Simulation summary

CaGe4Pd6 in #187 / r2SCAN / formation energy relative to the convex hull 0.0 meV per atom / E_coh per atom 4.47 eV/atom / Fermi-level density of states 0.29 per eV per atom / γ_bare 7.6 mJ/(mol K²) / crystal density 8.92 g/cm3
CuMnPd2 in #225 / r2SCAN / formation energy relative to the convex hull 14 meV per atom / E_coh per atom 4.18 eV/atom / Fermi-level density of states 0.20 per eV per atom / γ_bare 1.88 mJ/(mol K²) / crystal density 9.79 g/cm3
Sc3CoNi8 in R3m / r2SCAN / formation energy relative to the convex hull 30 meV per atom / E_coh per atom 4.86 eV/atom / Fermi-level density of states 0.72 per eV per atom / γ_bare 20.4 mJ/(mol K²) / crystal density 7.14 g/cm3
ordered HgTe0.25Se0.5S0.25 in #121 / r2SCAN, harmonic / upper bound over lower bound of the lowest forbidden phonon frequency range (DFT-r2SCAN, 1 if there is none) 1.15 / r2SCAN ZPE 19.4 meV per atom / vibrational contribution to the entropy at 298 K using the r²SCAN functional 102.2 J/(mol K)
MnPdSi2Y in #119 / PBEsol+DMFT / coefficient of the T-linear term in the electronic heat capacity 17.505 mJ/(mol K²)
AgBaErS3 in #12 / r2SCAN / heat capacity at 50 K and constant volume 57.0 J/(mol K) / heat capacity at 100 K and constant volume 100.8 J/(mol K) / heat capacity at 200 K and constant volume 133.2 J/(mol K) / heat capacity at 298 K and constant volume 141.6 J/(mol K) / heat capacity at 600 K and constant volume 147.6 J/(mol K) / heat capacity at 1000 K and constant volume 148.8 J/(mol K)
AsN3Zr4 in #194 / r2SCAN / formation energy relative to the convex hull 96 meV per atom / E_coh per atom 6.70 eV/atom / Fermi-level density of states 0.19 per eV per atom / γ_bare 3.52 mJ/(mol K²) / crystal density 7.22 g/cm3
K2Ag2Au in Immm / r2SCAN / formation energy relative to the convex hull 18 meV per atom / E_coh per atom 2.30 eV/atom / Fermi-level density of states 0.23 per eV per atom / γ_bare 2.70 mJ/(mol K²) / crystal density 5.80 g/cm3 / formation energy per atom including spin-orbit coupling -0.118 eV/atom
Al2In2Mg7 in #12 / r2SCAN / formation energy relative to the convex hull 102 meV per atom / E_coh per atom 2.16 eV/atom / Fermi-level density of states 0.37 per eV per atom / γ_bare 9.7 mJ/(mol K²) / crystal density 3.10 g/cm3
P2Pd7Zn in #139 / r2SCAN / formation energy relative to the convex hull 28 meV per atom / E_coh per atom 4.19 eV/atom / Fermi-level density of states 0.36 per eV per atom / γ_bare 8.5 mJ/(mol K²) / crystal density 9.72 g/cm3
Hf2Pd4ScSi4 in #71 / r2SCAN / formation energy relative to the convex hull 23 meV per atom / E_coh per atom 5.61 eV/atom / Fermi-level density of states 0.46 per eV per atom / γ_bare 12.0 mJ/(mol K²) / crystal density 8.83 g/cm3 / formation energy per atom including spin-orbit coupling -0.894 eV/atom
O2Ti5 in #15 / r2SCAN / formation energy relative to the convex hull 15 meV per atom / E_coh per atom 5.87 eV/atom / Fermi-level density of states 0.39 per eV per atom / γ_bare 6.44 mJ/(mol K²) / crystal density 4.98 g/cm3
WFe4Ni15 in P4/mmm / r2SCAN / formation energy relative to the convex hull 26 meV per atom / E_coh per atom 4.91 eV/atom / Fermi-level density of states 0.59 per eV per atom / γ_bare 27.6 mJ/(mol K²) / crystal density 9.70 g/cm3 / formation energy per atom including spin-orbit coupling -0.090 eV/atom
scandium monosulphide (ScS) in #187 / PBEsol / standard entropy at 298.15 K 50.70 J/(mol K)
Ag3Au2K in #191 / r2SCAN, harmonic, at constant volume / harmonic heat capacity CV at 298 K (r2SCAN) 146.4 J/(mol K)
KLiSe in #129 / PBEsol / average linear thermal expansion coefficient at 300 K 27.72 ppm/K / Grüneisen γ(300 K) 1.352 / molar heat capacity at constant pressure and 300 K 71.67 J/(mol K) / standard entropy at 298.15 K 101.85 J/(mol K)
As2CuGa3Te2 in #115 / r2SCAN, harmonic / upper bound over lower bound of the lowest forbidden phonon frequency range (DFT-r2SCAN, 1 if there is none) 1 / r2SCAN ZPE 28.9 meV per atom / vibrational contribution to the entropy at 298 K using the r²SCAN functional 292.0 J/(mol K)
Mn2RuSi in #25 / r2SCAN / formation energy relative to the convex hull 77 meV per atom / E_coh per atom 4.71 eV/atom / Fermi-level density of states 0.53 per eV per atom / γ_bare 5.00 mJ/(mol K²) / crystal density 7.76 g/cm3
La8Mg in #139 / r2SCAN / formation energy relative to the convex hull 39 meV per atom / E_coh per atom 3.68 eV/atom / Fermi-level density of states 1.36 per eV per atom / γ_bare 28.80 mJ/(mol K²) / crystal density 5.90 g/cm3
Mo2NbTe6 in #12 / r2SCAN+rVV10 / formation energy relative to the convex hull 91 meV per atom / E_coh per atom 4.05 eV/atom / Fermi-level density of states 0.06 per eV per atom / γ_bare 1.26 mJ/(mol K²) / crystal density 7.29 g/cm3 / formation energy per atom including spin-orbit coupling -0.289 eV/atom
AgGa3La in #107 / r2SCAN / formation energy relative to the convex hull 33 meV per atom / E_coh per atom 3.60 eV/atom / Fermi-level density of states 0.31 per eV per atom / γ_bare 3.70 mJ/(mol K²) / crystal density 7.32 g/cm3
Ag2Ca2Ga in #12 / r2SCAN / formation energy relative to the convex hull 47 meV per atom / E_coh per atom 2.90 eV/atom / Fermi-level density of states 0.58 per eV per atom / γ_bare 6.85 mJ/(mol K²) / crystal density 5.01 g/cm3
Ge3La2Rh in #69 / r2SCAN / formation energy relative to the convex hull 0.0 meV per atom / E_coh per atom 5.12 eV/atom / Fermi-level density of states 0.27 per eV per atom / γ_bare 3.78 mJ/(mol K²) / crystal density 7.23 g/cm3
cubic perovskite BaMoO3 in #221, +0.5% strain applied along the [001] axis / PBEsol+DMFT / coefficient of the T-linear term in the electronic heat capacity 8.330 mJ/(mol K²)
B6La3Ru8 in #69 / r2SCAN / formation energy relative to the convex hull 42 meV per atom / E_coh per atom 6.32 eV/atom / Fermi-level density of states 0.70 per eV per atom / γ_bare 28.0 mJ/(mol K²) / crystal density 8.98 g/cm3 [experiment: Sommerfeld coefficient = 49 mJ/(mol K²) (from 1.92 to 10 K, from the heat capacity, on a polycrystal)]
NaBS2 in R-3c / r2SCAN / heat capacity at 50 K and constant volume 27.2 J/(mol K) / heat capacity at 100 K and constant volume 49.2 J/(mol K) / heat capacity at 200 K and constant volume 69.2 J/(mol K) / heat capacity at 298 K and constant volume 79.2 J/(mol K) / heat capacity at 600 K and constant volume 92.4 J/(mol K) / heat capacity at 1000 K and constant volume 96.8 J/(mol K)
InSn2Bi in P4/mmm / r2SCAN+rVV10 / formation energy relative to the convex hull 162 meV per atom / E_coh per atom 2.89 eV/atom / Fermi-level density of states 0.39 per eV per atom / γ_bare 3.72 mJ/(mol K²) / crystal density 8.34 g/cm3 / formation energy per atom including spin-orbit coupling 0.146 eV/atom
a-B0.58Si0.18Y0.18Zn0.06O1.56 / r2SCAN+rVV10 (remark: a learned potential made the glass) / lattice vibrational entropy at 300 K 1.76 k_B per atom / zero-point vibrational energy 109 meV per atom
In4SbTe3 in #139 / r2SCAN+rVV10, harmonic, at constant volume / harmonic heat capacity CV at 298 K (r2SCAN) 196.8 J/(mol K)
amorphous Al51Si39K10 oxide / r2SCAN+rVV10 (remark: a learned potential made the glass) / lattice vibrational entropy at 300 K 1.84 k_B per atom / zero-point vibrational energy 93.8 meV per atom
BaO6RuTe in #149 / r2SCAN / heat capacity at 50 K and constant volume 34.2 J/(mol K) / heat capacity at 100 K and constant volume 74.7 J/(mol K) / heat capacity at 200 K and constant volume 135.0 J/(mol K) / heat capacity at 298 K and constant volume 170.1 J/(mol K) / heat capacity at 600 K and constant volume 207.9 J/(mol K) / heat capacity at 1000 K and constant volume 217.8 J/(mol K)
a-In0.74Sn0.26O1.63 / r2SCAN+rVV10 (remark: a learned potential made the glass) / lattice vibrational entropy at 300 K 2.62 k_B per atom / zero-point vibrational energy 62.3 meV per atom